Calculated properties

r2SCAN gives La2SnSbTe2 (P-4m2) a ρ of 6.76 g cm⁻³, a cohesion energy of 4.41 eV per atom and an electronic density of states at the Fermi level N(E$_{F}$) of 0.49 per eV per atom.
r2SCAN gives fluorite-type lutetium dihydride ((001) biaxial strain, ε = +2.25%) a min. optical phonon freq. at Γ (imag. as negative) of 935.7 cm-1, a phonon-induced electrical resistivity parallel to the basal plane at room temperature of 14.84 micro-ohm cm, a phonon-limited electrical resistivity ρ$_{c}$ at room temperature of 15.58 micro-ohm cm, an electron-phonon coupling strength λ of 0.348 and an electronic mean free path ℓ at room temperature of 9.468 nm. When unstrained LuH2 (cubic fluorite, Fm-3m) is measured, the resistivity is 9.3 μΩ cm (295 K, four-probe resistivity).
LDA predicts that NaBiO$_{2}$ (R$\bar{3}$m) has a min. optical phonon freq. at Γ (imag. as negative) of 109.8 cm-1.
r2SCAN+rVV10 predicts that Rb$_{2}$NaAu$_{3}$Sb$_{2}$ (R$\bar{3}$m) has a magnetization M of 0.0 Bohr magnetons per atom.
PBEsol predicts that Zr$_{2}$SnB$_{2}$ (P$\bar{6}$m2) has a ρ of 7.25 g cm⁻³ and an electronic density of states at the Fermi level N(E$_{F}$) of 0.22 per eV per atom.
PBE predicts that YWC$_{2}$ (Pnma) has an average volume per atom of 13 Å³/atom.
r2SCAN+rVV10 predicts that TeSeO$_{4}$ (Ima2) has a theoretical E$_{g}$^dir of 3.45 eV.
r2SCAN predicts that Ba$_{2}$SrO$_{2}$ (Cmcm) has a ΔH$_{f}$ of -2.2 eV per atom.
r2SCAN gives NiCuZn (P3$_{1}$12) a magnetization M of 0.0 Bohr magnetons per atom.
r2SCAN+rVV10 predicts that La$_{3}$Cu$_{3}$As$_{4}$ (R$\bar{3}$m) has an average volume per atom of 22 Å³/atom.
r2SCAN+rVV10 gives rubidium lead bromide (Pnma) an average volume per atom of 37 Å³/atom.
r2SCAN gives ThTc$_{2}$Ge$_{2}$ (I4/mmm) a theoretical band gap of 0.0 eV.